Computed values

formula; space group; case; functional; remark; theoretical Eg [eV]; lab value
orthorhombic CdS5Sr2Zr; Cmc21; -; HSE06; -; 1.96; -
orthorhombic Ga2GeHfLu2Mg2O12; Ibca; -; HSEsol; -; 5.23; -
triclinic Br3CuFeI; P1; -; HSE06; -; 1.98; -
orthorhombic neodymium dioxycarbonate; Cmcm; -; HSE06; 4f levels left out; 5.57; -
monoclinic F6HHgLi2; C2/m; -; HSE06; -; 2.27; -
BeAl4S7; Cc; -; r2SCAN; -; 3.85; -
NaPtPS4; I4/mcm; at 1 GPa; HSE06; -; 2.52; -
trigonal Mo2S2Se4Ti; P3m1; -; HSE06; -; 0.00; -
Sr0.125Ca0.875V4O9; P4/n; disordered solid solution; HSE06; -; 3.98; -
rhombohedral bismuth(III) sulfate; R-3; -; HSE06; -; 5.98; -
Na2LaYTe4; P2/m; -; HSE06; -; 1.92; -
triclinic B2Li3NiO6; P-1; -; r2SCAN+U; -; 1.72; -
BaCd2SbAs; P3m1; -; HSE06; -; 0.27; -
tetragonal ordered Mg0.5Zn0.5O; I-42d; -0.75% (001) biaxial strain; DD-RSH-CAM; -; 5.39; Mg0.5Zn0.5O (alloy): band gap 4.5 eV (film, metastable solid solution)
LiBaInBi2; I-4m2; -; HSE06; -; 0.00; -
trigonal P2SrZn2; P-3m1; -; GW (G₀W₀@r2SCAN); -; 1.67; band gap 1.7 eV (powder, diffuse reflectance)
orthorhombic TeTi3; Cmcm; -; optB88-vdW; -; 0.00; -
Ba5InIr4O18; P1; -; r2SCAN; -; 0.55; -
monoclinic Al8C32OTi24; Cm; nonmagnetic calculation; r2SCAN; -; 0.00; -
monoclinic Cd3Cl8Tl2; C2/m; -; HSE06; -; 4.53; -
monoclinic Br2F6K3Sb; C2/m; -; r2SCAN; -; 2.97; -
orthorhombic Cu3Ni3Ti4; Cmmm; superlattice, 1/1 stacking; HSEsol; -; 0.00; -
rhombohedral Li4NpS8U3; R-3m; -; HSE06; -; 0.00; -
orthorhombic B4Nb; Immm; lattice fixed to that of CrB4; HSE06; -; 0.00; -